We ran DFT-HSE06 on SnBrF3 (space group P4/mmm) and found that its computed E_gap is 2.05 eV. When polar corundum FeGaO₃ is calculated with r2SCAN, at 0 K, by one route, the P_s is 116.3 μC cm⁻². When La₃Si₄ (space group Immm) is calculated with PBEsol with the coupling to phonons, the linear specific heat coefficient is 22.63 mJ/(mol K²). When N₂NbTa (space group P4/mmm) is calculated with DFT-r2SCAN, the ρ is 11.74 g/cm3, the average nearest-neighbor distance ⟨d_NN⟩ is 2.198 Å, the lattice constant a is 3.116 Å, the cell parameter along the c axis is 4.397 Å and the average distance from the N site to its 6 nearest neighbors is 2.202 Å. We ran MACE-MPA-0 (machine-learned potential) on TiVGe2 (space group P4/mmm) and found that its lowest optical phonon frequency at Γ (imaginary shown as negative) is 47.15 1/cm. We ran DFT-PBE on BaCu2S2 (space group I4/mmm) (+1.5% biaxial strain in the (001) plane) and found that its volume is 19.7 Å³ per atom. When unstrained BaCu2S2 (Pnma) is measured, the volume is 19.67 Å³/atom (diffraction). When AlInMgO₄ (space group R3m) is calculated with DFT-PBEsol, the direction-averaged hole mass m_h (harmonic mean) is 2.563 m_e, the G_Hill is 66.86 GPa, the Hill-averaged Young's modulus is 176.8 GPa, the stiffness matrix element C11 is 254.0 GPa and the stiffness matrix element C12 is 131.4 GPa. When BiSb₃Sn₂Te₈ (space group Pm) is calculated with B3LYP (remark: doubtful: the step to a band edge, which was taken from another method's bands, may not hold here), the computed E_gap is 0.48 eV. We ran DFT-PBEsol on O₆SnSr₂Zr (space group I4/m) (remark: doubtful) and found that its direction-averaged hole mass m_h (harmonic mean) is 2.362 m_e. We ran HSE (33% exact exchange) defect energies in mass action on a solid solution of 35 mol% CuBr in CuI, Li-doped at a level of 10^17.5 cm⁻³, after growth at 250 °C with anion share 1 (remark: an upper limit) and found that its log₁₀(compensating charge density/cm⁻³) is 12. We ran DFT-PBE on SiC (space group Cmc21) and found that its computed E_gap is 2.28 eV. Experiment gives SiC (phase not stated) a band gap of 3.25 eV. When Ga₂LuNi₂ (space group I4/mmm) (same cell size and shape as LuNi₂Si₂) is calculated with DFT-r2SCAN, the average nearest-neighbor distance ⟨d_NN⟩ is 2.419 Å and the average distance from the Ga site to its 5 nearest neighbors is 2.292 Å. We ran r2SCAN+rVV10 on As₄BaCe₂K₂ (space group R3̄m) and found that its volume is 30.8 Å³ per atom. When MnTaO3F (space group C2/m) is calculated with r2SCAN+U, the ρ is 6.85 g/cm3 and the energy above the convex hull of competing phases is 19 meV atom⁻¹. When CaNi₂P₂ (space group I4/mmm) is calculated with DFT-PBEsol, the near-Fermi-level density of states (DOS, window half-width ≈ 0.2 eV) is 0.425 states/eV per atom, the G_Hill is 81.70 GPa, the Hill-averaged Young's modulus is 203.0 GPa, the stiffness matrix element C11 is 249.7 GPa, the stiffness matrix element C12 is 52.91 GPa and the stiffness matrix element C13 is 85.32 GPa. When body-centered cubic V (biaxial ε_∥ = +1%, (001) plane) is calculated with DFT-r2SCAN (remark: doubtful), the intrinsic resistivity at 300 K is 31.4 uOhm cm. Experiment gives unstrained V (Im-3m) a resistivity of 20 μΩ cm (293 K). We ran r2SCAN+rVV10 on CsRbSe (space group I4/m) and found that its ρ is 3.78 g/cm3, its energy above the convex hull of competing phases is 91 meV atom⁻¹ and its cohesive energy is 2.64 eV/atom. We ran r2SCAN+rVV10 on MnSe (space group Cm) and found that its ρ is 4.91 g/cm3 and its cohesive energy is 3.94 eV/atom. Experimentally, MnSe (cubic, Fm-3m) has a density of 5.45 g/cm³ (298 K). Experimentally, MnSe (α, Fm-3m) has a cohesive energy of 3.615 eV per atom (298 K, mass spectrometry). When Ca₂MgTl₃ (space group P4/mmm) (wavelength: 250, thickness: 10) is calculated with DFT-PBE, the metric chroma (C*) is 7, the planar-surface α_s is 24 %, the visible light transmittance of a 10 nm thick film is 33 % and the bandwidth of hyperbolic dispersion is 0.00 eV. When AsBa₈Pt₃ (space group P3̄m1) (wavelength: 633, thickness: 200) is calculated with DFT-PBEsol, the minimum ħω_p over polarizations is 1.32 eV, the principal plasma energy ratio ħω_p,mid/ħω_p,max is 0.67, the spectral reflectance at 633 nm is 35 %, the quasi-static Q_LSPR (−ε_1/ε_2) at 633 nm is 0.00, the lightness in CIE L*a*b* colour space is 63 and the a* is 2. We ran DFT-r2SCAN on antifluorite Rb₂Se and found that its volume is 43.5 Å³ per atom. Measurements on it find a volume of 42.97 Å³/atom (diffraction). When Ir₃Li₂N₃Na₃ (space group P6̄2m) is calculated with DFT-r2SCAN, the ρ is 6.62 g/cm3, the cohesive energy is 4.05 eV/atom and the density of states at the Fermi level is 0.19 per eV per atom. We ran r2SCAN+rVV10 on F₆Na₂Sn (space group P4₂/mnm) and found that its static dielectric constant is 4.4. We ran DFT-r2SCAN on Cl₃Cs₃I₂ (space group P4/mmm) and found that its volume is 46.9 Å³ per atom. We ran r2SCAN+rVV10 on Ag2FeGaS4 (space group I-4) and found that its net spin moment is 0.00 Bohr magnetons per atom. When Be₂F₈KY (space group R32) is calculated with DFT-HSE06, the net spin moment is 0.00 Bohr magnetons per atom. We ran RPBE against the same structure on FHoSe (space group P4/nmm) (compare: structure) and found that its RPBE energy relative to the lower-energy structure reported for its trial is 78 meV atom⁻¹. We ran DFT-r2SCAN on Cd₃O₅Si (space group P4/nmm) and found that its ρ is 6.35 g/cm3, its energy above the convex hull of competing phases is 1 meV atom⁻¹ and its cohesive energy is 4.34 eV/atom. When TaW₃ (space group Pm3̄m) is calculated with DFT-PBEsol, the lowest optical phonon frequency at Γ (imaginary shown as negative) is 98.37 1/cm. When ScIn2P3S12 (space group I-4) is calculated with r2SCAN+rVV10, the static dielectric constant is 9.4. When Cd₇S₆Se (space group R3m) (biaxial ε_∥ = -1%, (0001) plane) is calculated with PW91, the direction-averaged hole mass m_h (harmonic mean) is 0.387 m_e, the strain energy is 1.485 meV atom⁻¹ and the average in-plane stress (σ_xx + σ_yy)/2 (tensile > 0) is -0.874 GPa. We ran DFT-r2SCAN on GaLiO₂ (space group I4₁/amd) and found that its volume is 8.6 Å³ per atom. Measurements on GaLiO2 (Pna21) find a volume of 10.75 Å³/atom (diffraction).